Calculated properties

YSe2 (P4/nmm) / DFT (r2SCAN) / states at the Fermi level 0.13 per eV per atom
Hf2Ni3Zn2 (R-3m) / DFT (r2SCAN) / energy of formation -0.37 eV/atom
Sc2MgIr4In (P4/mmm) / DFT (r2SCAN) / nearest neighbours (Mg–Ir) 2.74 Å / nearest neighbours (Sc–Ir) 2.74 Å / nearest neighbours (Ir–In) 2.77 Å
BaCuS3V (Cmcm) / DFT (r2SCAN) / resistivity times mean free path along worst axis 829 ×10⁻¹⁶ Ω m² / spin polarisation of current 100 %
amorphous Hf–Nb–La–Si–O (13.6 at.% Hf, 11.3 at.% Nb, 5.8 at.% La, 1.6 at.% Si and 67.6 at.% O) / r²SCAN+rVV10 (remark: a learned potential made the glass; this method failed its lab check; its conductivities tend to be low) / Allen-Feldman thermal conductivity (600 K) 0.880 W/(m K)
Ag2F5H2 (C2/m) / DFT (r2SCAN) / net moment 0.00 μB/atom
MgS3Zn2 (Imm2), hole carriers / HSE06 with spin–orbit coupling / Seebeck coefficient at 600 K (doping 1e+18 per cm³) 709 μV/K / Seebeck coefficient at 600 K (doping 1e+19 per cm³) 511 μV/K / Seebeck coefficient at 600 K (doping 1e+20 per cm³) 316 μV/K / Seebeck coefficient at 600 K (doping 1e+21 per cm³) 142 μV/K
Hf3AlCN (P-3m1) / DFT (r2SCAN) / mean Bader charge (Hf) 1.68 e / mean Bader charge (Al) -0.88 e / mean Bader charge (C) -2.16 e / mean Bader charge (N) -1.99 e
Sr4MgGa2 (R-3m) / DFT (r2SCAN) / states at the Fermi level per eV per atom of its element (Sr 4d) 0.48 / states at the Fermi level per eV per atom of its element (Ga 4s) 0.009 / states at the Fermi level per eV per atom of its element (Ga 4p) 1.23
zircon-type HoO4P / rVV10 / energy of formation -3.16 eV/atom; vs observed: formation enthalpy -1972 kJ/mol (powder, 298.15 K, oxide-melt solution calorimetry)
ZrPd6Zn5 (Cmmm) / DFT (r2SCAN) / permittivity at 633 nm (ε1) -0.68 / permittivity at 633 nm (ε2) 25
Pt2ZnGa3 (Pmc21) / DFT (r2SCAN) / absorption of a small sphere in water (400 to 700 nm) 12 μm²/μm³ / absorption of a small sphere in water (700 to 1350 nm) 5.1 μm²/μm³
Ca10V6O25 (P-6) / DFT (r2SCAN) / largest Pockels coefficient 2.26 pm/V / largest n3r 14.0 pm/V / largest n3r over the permittivity along the field 1.22 pm/V
monoclinic WO3 (P21/c) / B3LYP (remark: without LO-TO splitting) / top optical phonon 1089 cm-1
AsIn3P2 (P-3m1), uniaxial strain ∥ [0001]: +1%, transverse dimensions constant / MS-B86bl / density of states within about 0.2 eV of the Fermi level 0.460 states/eV per atom
Ba2O5Y2 (C2/m), uniaxial strain ∥ [100]: -4.5%, transverse dimensions constant / DFT (r2SCAN) / static permittivity 14.8
NbS3-I, N-on-S substitution (N_S), 2i Wyckoff site with reduced coordinates (0.04, 0.13, 0.84) / hybrid DFT (HSE06) / transition level above valence band (+1/0) 0.37 eV / transition level below conduction band (+1/0) 0.72 eV / transition level above valence band (0/-1) 0.85 eV / transition level below conduction band (0/-1) 0.24 eV
Nd3Ni13B2 (P6/mmm) / r²SCAN+rVV10 / longitudinal speed of sound 5.56 km/s / transverse speed of sound 2.98 km/s / Debye temperature 423 K; vs observed: Debye temperature 285.9 K (calorimetric)
GdY3O6 (C2) / r²SCAN and HSE06 / elastic constant (C46) -0.2 GPa
AlGaS3 (Cc), hole carriers / HSE06 with spin–orbit coupling / Seebeck coefficient at 300 K (doping 1e+18 per cm³) 633 μV/K / Seebeck coefficient at 300 K (doping 1e+19 per cm³) 435 μV/K / Seebeck coefficient at 300 K (doping 1e+20 per cm³) 241 μV/K / Seebeck coefficient at 300 K (doping 1e+21 per cm³) 83 μV/K
NaInCl2F2 (P2/c) / hybrid DFT (HSE06) / computed least direct gap 4.97 eV / computed band gap with spin-orbit coupling 4.97 eV
Ba6Sc2Al4O15 (P2/c), La on Ba's site, site 4g at 0.5 0.25 0.58 / hybrid DFT (HSE06) (remark: further charges may be stable) / transition level above valence band (+1/-1) 4.98 eV / transition level below conduction band (+1/-1) 0.39 eV
CdCON2H4Cl2 (P-1), S-on-Cl substitution (S_Cl), 2i Wyckoff site with reduced coordinates (0.19, 0.69, 0.99) / r²SCAN+rVV10 with HSE06 band edges / emission width at 300 K (electron capture at charge 0) 0.57 eV
CoCrSe3 (Cmc2_1) / r²SCAN with spin–orbit coupling / spin magnetisation 0.53 T
Cu2MgSe4Si (Pmn2_1), T/K = 300 / DFT (r2SCAN) / frequency below which heat is carried (50%) 30 cm-1 / frequency below which heat is carried (90%) 66 cm-1
PdPtSb6 (C2/m) / r²SCAN+rVV10 / states at the Fermi level 0.59 per eV per atom
F2HMn2O3P (Pnma) / r²SCAN+U / electrons per atom (filled shells, O 2p) 5.1 / band centre from the valence band top (filled shells, O 2p) -4.03 eV / electrons per atom (filled shells, F 2p) 5.8 / band centre from the valence band top (filled shells, F 2p) -4.48 eV
AgHg2AlTe4 (I-42m), F on Te's site, in the growth that favours it most / r²SCAN+rVV10 with HSE06 band edges / formation energy with Fermi level at valence band top (charge +1) 1.11 eV / formation energy with Fermi level at valence band top (charge -1) 2.21 eV / formation energy with Fermi level at valence band top (charge -2) 3.65 eV / formation energy with Fermi level at valence band top (charge -3) 4.82 eV
Cs3NaOs2O8 (P-3m1) / DFT (r2SCAN) / energy above hull 38 meV/atom / cohesive energy 4.51 eV/atom / density 5.43 g/cm³ / formation energy with spin-orbit coupling -1.507 eV/atom
Nb4AlSb2 (I4/mcm) / DFT (r2SCAN) / field gradient Vzz (Nb) 5.26 ×10²¹ V/m² / field gradient's asymmetry (Nb) 0.91 / quadrupole coupling size (Nb) 40.7 MHz / highest NQR line (Nb) 6.30 MHz / field gradient Vzz (Al) 0.90 ×10²¹ V/m² / field gradient's asymmetry (Al) 0.00
HfSn2S6, sheet / DFT (LDA) / electron affinity 6.14 eV
KPbHF6 (P1) / DFT (r2SCAN) / energy above hull 47 meV/atom / cohesive energy 3.48 eV/atom / density 4.39 g/cm³ / formation energy with spin-orbit coupling -2.193 eV/atom